- magnesium metasilicate in Pbca, orthorhombic: DFT (r2SCAN) ε∞ 2.73, min. optical phonon freq. 84 cm-1, maximum zone-center phonon frequency with LO-TO splitting 1152 cm-1, reciprocal effective permittivity for polarons (1/ε∞ − 1/ε0) 0.221; vs observed: electronic permittivity = 2.69 (along b, 60 K, polarised infrared reflectance)
- TaMg2N3 in Imm2, orthorhombic: DFT (r2SCAN) ε∞ 7.31, lowest optical phonon frequency at Γ -14 cm-1, maximum zone-center phonon frequency with LO-TO splitting 808 cm-1
- LuRbCs2F6 in P2_1/c, monoclinic: DFT (r2SCAN) ε∞ 2.14, lowest optical phonon frequency at Γ 32 cm-1, maximum zone-center phonon frequency with LO-TO splitting 483 cm-1
- rubidium calcium fluoride in I4/mcm, tetragonal: hybrid DFT (HSE06) ε∞ 2.01, min. optical phonon freq. 12 cm-1, frequency of the highest phonon mode 470 cm-1